DFT results

## HfB12 in Fm-3m, at 600 K
r2SCAN meta-GGA results
cubic anharmonic force as a percentage of the harmonic force at classical thermal displacements: 19
% of heat-carrying phonon scattering from 4ph processes: 15
coherence contribution to lattice thermal conductivity in percent: 26

## vertical SnO/Mo<sub>x</sub>W<sub>1−x</sub>Te<sub>2</sub> (x = 0.5) heterostructure of monolayers
r²SCAN+rVV10 with HSE06 band edges results
ΔE<sub>c</sub> (SnO relative to Mo<sub>0.5</sub>W<sub>0.5</sub>Te<sub>2</sub>): 1.46 eV

## Hf<sub>2</sub>Rh intermetallic in I4/mmm
HSE06 hybrid DFT results
remark: doubtful: it includes the strain energy of another functional's geometry
heat of formation: -0.74 eV atom⁻¹
measured: Hf2Rh (Fd-3m): formation enthalpy = -201 kJ/mol

## gold silver chloride (AuAgCl<sub>6</sub>) in P312
r2SCAN meta-GGA results
lattice parameter a: 6.125 Å
length of lattice vector c: 5.840 Å
crystal density: 4.529 g cm⁻³
average distance from each atom to its closest neighbor: 2.409 Å
smallest first-neighbour distance of chlorine: 2.379 Å
largest Cl–ligand distance in the first coordination shell: 2.623 Å

## ScGeSbO<sub>6</sub> in P4<sub>2</sub>nm, germanium-on-antimony antisite defect (GeSb), at the defect's most favorable μ limit
r²SCAN with HSE06 band edges results
remark: further charges may be stable
E<sub>form</sub> at the VBM (q = 0): 2.01 eV
E<sub>form</sub> at the VBM (q = -1): 2.98 eV

## MgTiNi<sub>2</sub>Bi<sub>2</sub> intermetallic in I-42d
r2SCAN meta-GGA results
wavenumber of the most intense infrared band: 232 cm-1
integrated IR intensity (strongest peak): 625 km/mol
summed IR intensity ΣI_IR: 1915 km/mol
highest polar longitudinal optical phonon frequency: 258 cm-1

## Ba<sub>2</sub>Mn(AsO<sub>4</sub>)<sub>2</sub> in P2<sub>1</sub>/c
r²SCAN+U results
mean Bader effective charge Q<sub>B</sub> of Ba: 1.68 e
mean Bader effective charge Q<sub>B</sub> of Mn: 1.57 e
mean Bader effective charge Q<sub>B</sub> of As: 2.78 e
mean Bader effective charge Q<sub>B</sub> of O: -1.31 e

## Cs3KZn2H8 in P-3m1
r2SCAN meta-GGA results
effective mass of electrons in the (001) plane: 0.56 m0
m<sub>e</sub>*[001]: 0.48 m0

## barium strontium zinc oxide (BaSr<sub>2</sub>Zn<sub>3</sub>O<sub>6</sub>) in C2
r2SCAN meta-GGA results
smallest first-neighbour distance of zinc: 1.912 Å
largest Zn–ligand distance in the first coordination shell: 2.028 Å

## tetradymite Bi<sub>2</sub>Te<sub>2</sub>S, bromine atom occupying a tellurium lattice site (BrTe), substitution level 1/14
r²SCAN+D4 results
energy of substitution: -0.23 eV

## manganese zirconium tin oxide (Mn<sub>2</sub>ZrSnO<sub>6</sub>) in R3
r²SCAN+U shifted to the HSE06 gap results
absorption threshold for vertical transitions at α = 1 μm⁻¹: 4.22 eV
calculated absorption onset relative to the band gap: 0.51 eV
absorption threshold for vertical transitions at α = 10 μm⁻¹: 4.84 eV
direct absorption coefficient at 589 nm: 0.00 per μm
theoretical maximum power conversion efficiency of a 0.5 μm thick solar cell from direct absorption: 0.1 %

## strontium zinc silicide (Sr<sub>2</sub>ZnSi) in P2<sub>1</sub>/m
r2SCAN meta-GGA results
imaginary part of the dielectric constant due to interband transitions at 3 eV: 9.3
imaginary part of the dielectric constant due to interband transitions at 5 eV: 5.6

## Cs<sub>2</sub>AgBi intermetallic in Cmcm
r²SCAN+rVV10 results
calculated band gap: 1.24 eV

## Y6N5 in C2/m, (021) surface
r2SCAN meta-GGA results
work function: 2.88 eV

## VAl2 in Fddd, Zn substituting for Al (next to 8 Al and 4 V), 1 in 32
r2SCAN meta-GGA results
D(E) averaged from about 0.4 eV below to about 0.4 eV above E<sub>F</sub>: 0.582 states/eV per atom

## calcium nickel germanide (Ca<sub>2</sub>Ni<sub>3</sub>Ge<sub>2</sub>) in Pmma
r2SCAN meta-GGA results
plasma energy ħω_p: 2.88 eV
r.m.s. Fermi speed: 3.17 ×10⁵ m/s
ρλ: 20.6 ×10⁻¹⁶ Ω m²
ħω_p,min: 1.17 eV
largest intraband plasma frequency: 3.77 eV
best-axis ρλ: 12.9 ×10⁻¹⁶ Ω m²

## TiCu in Pmma
HSE06 hybrid DFT results
D(E) averaged from about 0.2 eV below to about 0.2 eV above E<sub>F</sub>: 0.565 states/eV per atom
degree of spin polarisation around E<sub>F</sub>: -18.78 %
max. atomic spin moment m<sub>s</sub>: 0.917 μB

## CrRh6Al5 in Immm
r2SCAN meta-GGA results
DOS at E<sub>F</sub>: 0.33 per eV per atom

## CaOs2O6 in P-31m
r²SCAN + spin-orbit coupling results
magnetocrystalline anisotropy constant: 43.2 MJ/m³
E<sub>MAE</sub>: 16 meV per magnetic atom

## double perovskite CaHe<sub>2</sub>ZrF<sub>6</sub>
DFT (PBEsol) results
remark: doubtful
hole effective mass (harmonic mean over directions): 4.559 m0

## Ba<sub>4</sub>As<sub>2</sub>HBr in R-3m
r2SCAN meta-GGA results
lowest Γ-point phonon frequency excluding acoustic modes (imaginary reported as negative): 31.45 cm-1
mean electronic dielectric constant ε<sub>∞</sub>: 5.812
mean long-wavelength refractive index: 2.411

## Ba<sub>2</sub>Sr<sub>2</sub>Ca<sub>3</sub> intermetallic in P-1
r2SCAN meta-GGA results
elastic shear modulus: 7.2 GPa
Young's modulus: 18.2 GPa
Poisson's ratio: 0.25
crystal density: 2.57 g cm⁻³
bulk modulus (K): 12.3 GPa
universal anisotropic index: 3.1

## copper osmium bromide (CuOsBr<sub>6</sub>) in C2/m
r²SCAN+rVV10 results
energy above the ground-state hull: 17 meV/atom
energy of cohesion: 2.98 eV atom⁻¹
crystal density: 5.66 g cm⁻³
energy of formation including the spin-orbit interaction: -0.282 eV atom⁻¹

## potassium copper telluride (KCuTe) in P6<sub>3</sub>/mmc
HSE06 hybrid DFT results
volume per atom: 29.3 Å³ per atom
measured: volume = 28.57 Å³/atom (diffraction)